First-principles data

r2SCAN run on Au9Sr3Ge2 in Pnnm finished: theoretical energy gap = 0.00 eV
r2SCAN run on Pt4PrB in P6/mmm finished: DOS at EF with SOC = 0.31 per eV per atom
r2SCAN+U run on delafossite FeCuO2 in R-3m finished: net magnetic moment μ = 0.00 μ_B/atom; vs measured: saturation moment per atom 1.25 μB (delafossite, rhombohedral, powder, in a saturating field, 8 K, pulsed-field magnetization)
r2SCAN run on RhOsEuSi2 in I-4m2 finished: principal component of the electric field gradient at the silicon site = -2.43 ×10²¹ V/m², electric field gradient asymmetry η at the silicon nucleus = 0.94
r2SCAN run on Ga4AgMg in F-43m finished: principal component of the electric field gradient at the magnesium site = 0.00 ×10²¹ V/m², principal component of the electric field gradient at the silver site = 0.00 ×10²¹ V/m², principal component of the electric field gradient at the gallium site = -1.13 ×10²¹ V/m², electric field gradient asymmetry η at the gallium nucleus = 0.00, magnitude of the Ga quadrupole coupling constant = 4.67 MHz, position of the highest-frequency peak in the gallium NQR spectrum = 2.33 MHz
r2SCAN+rVV10 shifted to the HSE06 gap run on C10H12CuN8S2 in P21/c finished: index of refraction at 589 nm for light polarized 51° from the c-axis = 1.65, index of refraction for b-polarized light (589 nm) = 1.74, RI at 589 nm (vibration direction 33° from a) = 2.00
HSE06 run on NiNa3O2 in P42/mnm, ferromagnetically ordered finished: largest single-site spin moment (m_max) = 0.933 μB
r2SCAN run on Si3C in P-4m2 finished: per-axis rms displacement of Si atoms from equilibrium at 298 K = 0.068 angstrom, per-axis rms displacement of C atoms from equilibrium at 298 K = 0.069 angstrom
r2SCAN run on IrLaBa3O6 in R-3c, (10-11) facet, a half layer of Ir termination above O, from the bulk band edges finished: surface ionization potential = 3.24 eV
r2SCAN run on Co5Fe3 in Fmmm finished: closest Co–Co contact distance = 2.45 angstrom, minimum Fe–Co interatomic distance = 2.45 angstrom
HSE06 run on GaInLi2O4 in I-4 finished: theoretical energy gap = 3.94 eV
HSE06 run on WCaBO5 in C2/c finished: theoretical energy gap = 1.25 eV